DFT results

compound, space group, system, theory, volume per atom [Å³ per atom], experimental value
NbPtSi, P4/nmm, -, rMS-RPBEl, 15, NbPtSi (Pnma): volume = 15.00 Å³/atom (diffraction)
GeMoTe6, C2/m, -, r2SCAN+rVV10, 29, -
CsK2Bi, Immm, -, HSE06 hybrid DFT, 43, -
hafnium triselenide, Cmcm, -, rev-vdW-DF2, 24, -
Mg5AgAl, C2/c, -, r2SCAN meta-GGA, 21, -
BaEr2NiO5, Immm, -, r2SCAN+U, 13, volume = 13.44 Å³/atom (diffraction)
Y2MnCo, Amm2, -, r2SCAN meta-GGA, 22, -
Cu3Fe3Ga2Se8, P-4, -, r2SCAN meta-GGA, 22, -
Sr2Au2InGa5, C2, -, PET-OMat-S (machine-learned potential), 23, -
stage-1 rubidium graphite, -, -, AM05, 13, -
CoAg, P3m1, -, EAM (force field), 14, -
barium triselenide, Cmcm, -, DFT (PBEsol), 32, BaSe3 (P-421m): volume = 28.15 Å³/atom (diffraction)
Al3B2As5, I-4m2, -, HSE06 hybrid DFT, 19, -
Te2SeSO8, Cm, +1% biaxial strain in the (010) plane, r2SCAN meta-GGA, 16, -
Ca2AgP, P21/m, -, r2SCAN meta-GGA, 24, -
Ni5AlSb, P4/mmm, -, r2SCAN meta-GGA, 13, -
Ge5Si4C3, Pm, -, r2SCAN meta-GGA, 16, -
Tl2GeSe3, P-1, +1.5% biaxial strain in the (001) plane, r2SCAN meta-GGA, 31, -
HfRuFeGe, F-43m, -, rev-vdW-DF2, 14, -
Cu4Te5O12Cl4, P4/n, -, r2SCAN+U, 17, -
BeCd3Se2Te2, Pmm2, -, r2SCAN meta-GGA, 29, -
silicon ditelluride, P-3m1, -, DFT-LDA, 26, -
C21H15F2NO, P21, -, r2SCAN+rVV10, 9, -
Ba2Al7Sn, P-4m2, -, PET-OMat-S (machine-learned potential), 25, -